Simulation summary

Q: What does DFT-PBEsol give for CdZn5S4Se2 [P3m1, no. 156] (+6.75% shear deformation between [0001] and [11-20])?
A: The lowest q = 0 optical phonon frequency ν_opt (minus sign if imaginary) is 29.95 cm⁻¹.

Q: What does hybrid DFT (HSE06) give for MoAu6Zn [P4/mmm, no. 123]?
A: The lowest q = 0 optical phonon frequency ν_opt (minus sign if imaginary) is 57.06 cm⁻¹.

Q: What does DFT-PBEsol give for ordered Mg0.2Zn0.8O [I-4m2, no. 119]?
A: The lowest q = 0 optical phonon frequency ν_opt (minus sign if imaginary) is 86.30 cm⁻¹.

Q: What does DFT-PBEsol give for ordered MgSe0.5Te0.5 [R-3m, no. 166]?
A: The lowest q = 0 optical phonon frequency ν_opt (minus sign if imaginary) is 77.59 cm⁻¹.

Task: estimate the MACE-MPA-0 (machine-learned potential) result for MoP2 [C2/m, no. 12].
Answer: lowest q = 0 optical phonon frequency ν_opt (minus sign if imaginary) 143.3 cm⁻¹

Task: estimate the rev-vdW-DF2 result for Li2IrSb [F-43m, no. 216].
Answer: lowest q = 0 optical phonon frequency ν_opt (minus sign if imaginary) 135.4 cm⁻¹

When unstrained ZnGa2O4 (Fd-3m) is measured, the electronic permittivity is 3.78 (single crystal, infrared ellipsometry) and the refractive index is 1.91 (spectroscopic ellipsometry).
Task: estimate the DFT (r2SCAN) result for spinel ZnGa2O4 (-1% [111] uniaxial strain).
Answer: lowest q = 0 optical phonon frequency ν_opt (minus sign if imaginary) 132.3 cm⁻¹, mean electronic dielectric constant ε_∞ 3.837, directionally averaged long-wavelength refractive index 1.959 and birefringence Δn (n_e − n_o) -0.009

Task: estimate the DFT (r2SCAN) result for CdSe [R3m, no. 160] (-1% [1-100] uniaxial strain).
Answer: lowest q = 0 optical phonon frequency ν_opt (minus sign if imaginary) 24.00 cm⁻¹